Computed values

Compound & Symmetry & Functional & Remark & Result & lab value \\
\hline
DyFeO$_{3}$ orthoferrite & - & r2SCAN+D4 & 4f moments left out & Fe spin moment 3.79 μ_B & - \\
chalcopyrite AgFeSe$_{2}$ & - & rVV10 & - & Fe spin moment 3.04 μ_B & - \\
marcasite-type iron diselenide & No. 58 & rVV10 & - & Fe spin moment 0.00 μ_B & - \\
Bi2Fe4O9 & Pbam & r2SCAN0 & - & Fe spin moment 4.07 μ_B; O spin moment 0.18 μ_B & ordered moment = 3.52 μB (single crystal, for Fe, 15 K, single-crystal neutron diffraction) \\
bcc Fe & Im-3m & LDA & - & Fe spin moment 2.02 μ_B & ordered moment = 2.2 μB (for Fe, by neutron scattering) \\
terbium orthoferrite & No. 62 & PBEsol & 4f moments left out & Fe spin moment 3.43 μ_B & ordered moment = 4.8 μB (orthorhombic perovskite, for Fe, neutron diffraction) \\
PbO-type iron selenide & - & LAK & - & Fe spin moment 3.26 μ_B & - \\
Fe$_{4}$O$_{5}$ & No. 63 & vdW-DF-cx & - & Fe spin moment 3.38 μ_B; O spin moment 0.16 μ_B & - \\